DFT results

According to DFT (r2SCAN), tetragonal ordered Sr0.5Ca0.5SiP2 in I-4 has an atomic volume of 22.3 Å3/atom.

At the DFT (r2SCAN) level, tetragonal GaO6SbSr2 in I4/m shows a highest lattice vibrational frequency of 786 cm-1, a mean phonon frequency of 320 cm-1, a Debye temperature θ_D from the average phonon frequency of 614 K, a widest gap in the phonon density of states of 56 cm-1, a zero-point vibrational energy of 59.5 meV atom⁻¹ and a constant-volume specific heat capacity at 298 K of 0.432 J g⁻¹ K⁻¹.

At the r²SCAN with HSE06 band edges level, a V_W center in monoclinic Fr2O12W3Zr in C2 (site 2b at 0 0.48 0.5) (remark: further charges may be stable) shows a (+1/-1) defect level above the top of the valence band of 2.08 eV, a (+1/-1) defect level below the bottom of the conduction band of 2.30 eV, a (-1/-4) defect level above the top of the valence band of 2.46 eV and a (-1/-4) defect level below the bottom of the conduction band of 1.92 eV.

According to DFT (r2SCAN), hexagonal Al9CaNi2 in P6/mmm has a ħω_p (intraband, unscreened) of 4.37 eV, a minimum principal-axis bare plasma energy ħω_p,min of 4.01 eV, a lowest volume plasmon energy E_p of 15.20 eV, a solar energy absorption of an opaque layer of 36 %, a visible light transmittance of a 10 nm film of 10 % and a hyperbolic window width of 0.00 eV.

According to rVV10, trigonal ordered SnS0.5Se0.5Te in P3m1 has a min. optical phonon freq. at Γ (imag. as negative) of 21.18 cm-1.

According to HSE06 with spin–orbit coupling, electrons in hexagonal ordered ZrSb0.5P0.5 in P63/mmc has a thermoelectric power (TEP) at 300 K with doping of 1e+18 per cubic centimetre of -23 uV/K, a thermoelectric power (TEP) at 300 K with doping of 1e+19 per cubic centimetre of -23 uV/K, a thermoelectric power (TEP) at 300 K with doping of 1e+20 per cubic centimetre of -22 uV/K and a thermoelectric power (TEP) at 300 K with doping of 1e+21 per cubic centimetre of -14 uV/K.

According to DFT (r2SCAN), a Ni_Cr center in monoclinic Ca2CrO6Ta in C2/m (1 in 4) (remark: not the ground state) has a net spin magnetization integrated over the cell of 10 μB and a highest spin moment of any atom of 2.393 μB.

According to r²SCAN+U+rVV10, monoclinic O7Ta2V in C2/c has a crystallographic density D_x of 7.84 g/cm3 and a decomposition energy (negative if stable) of 33 meV atom⁻¹.

At the optB86b-vdW level, trigonal CNNb2W2 in P3m1 shows a DOS within ~0.2 eV of E_F of 0.505 states/eV per atom.

According to DFT (r2SCAN), Na2TeO3 in P21/c (at 300 K) has a lattice contribution to the thermal conductivity along a within one grain of size 100 nm of 1.4 W/(m K), a lattice thermal conductivity along the b axis within a single 100 nm grain of 1.5 W/(m K) and a lattice thermal conductivity along the c axis within a single 100 nm grain of 1.6 W/(m K).

According to hybrid DFT (HSE06), a Si_B center in monoclinic BGa7N8 in Cm has a (+1/0) defect level above the top of the valence band of 3.40 eV and a donor ionization energy (+1/0) of 0.03 eV.

At the hybrid DFT (HSE06) level, triclinic B7Bi3O12 in P-1 shows a calculated band gap of 1.00 eV.

At the r²SCAN+U level, monoclinic As4Ni3O16Zn3 in P21/c shows a maximum on-site magnetic moment of 1.70 μB, a μ_0M of 0.00 T and a ferromagnetic stabilization energy relative to the lowest competing magnetic order of -2 meV per magnetic atom.

At the DFT (r2SCAN) level, rhombohedral NiPd2Sc4 in R-3m shows an atomic volume of 19.2 Å3/atom.

At the DFT (r2SCAN) level, orthorhombic AgAsPtS2 in Cmc21 shows an E_f of -0.37 eV per atom.

According to DFT (r2SCAN), the orthorhombic FeMnP (101) surface in Pnma (MnP termination above Mn) has an electron work function of 4.16 eV.

According to DFT (r2SCAN), tetragonal IrNb2Pt5 in I4/mmm has a min. optical phonon freq. at Γ (imag. as negative) of 62.41 cm-1.

In the lab, ZnSe (zinc blende, F-43m) shows a highest zone-centre phonon of 205 cm⁻¹ (powder, 300 K, Raman scattering). At the DFT (r2SCAN) level, ZnSe in R3m (remark: without LO-TO splitting) shows an ω_max(Γ) of 237 cm-1.

According to DFT (r2SCAN), orthorhombic IrNiTaV in Pmmm has an atomic volume of 13.9 Å3/atom.

At the DFT (r2SCAN) level, monoclinic AlBiCa2O6 in P21/c shows a F_vib(50 K) of 64 meV atom⁻¹, a F_vib(100 K) of 63 meV atom⁻¹, a F_vib(200 K) of 54 meV atom⁻¹, a F_vib(298 K) of 39 meV atom⁻¹, a F_vib(600 K) of -46 meV atom⁻¹ and a F_vib(1000 K) of -215 meV atom⁻¹.

According to r²SCAN with HSE06 band edges, Ni on Mo's site in Al2MoO6 in P42/mnm (in the growth that favours it most) (remark: further charges may be stable) has a formation energy ΔE_f with the Fermi level at the center of the bandgap of 3.93 eV.

At the DFT (r2SCAN) level, orthorhombic Ni6Sc5Ti in Immm shows a B_0 of 120 GPa.

At the PBEsol+DMFT at 600 K with a fixed double counting, paramagnetic level, tetragonal FeTe (iron(II) telluride) in I-4m2 (double counting: fixed, bands: pbesol, kelvin: 600) shows a DMFT gap in the paramagnetic phase of 0.0 eV, a maximum single-axis long-lived local moment of the paramagnetic phase from DMFT of 2.84 μB and a highest DMFT-calculated instantaneous local moment along the quantization axis of 2.97 μB.

At the r²SCAN+rVV10 shifted to the HSE06 gap level, monoclinic S5Tl5U in C2/m shows a calculated E_onset − E_g of 0.30 eV, a direct-transition absorption onset at α = 10 × 10⁴ cm⁻¹ of 2.60 eV, a direct contribution to the absorption coefficient at 589 nm of 0.0063 per μm and a photovoltaic efficiency limit of a 0.5 μm film from direct optical transitions of 14.2 %.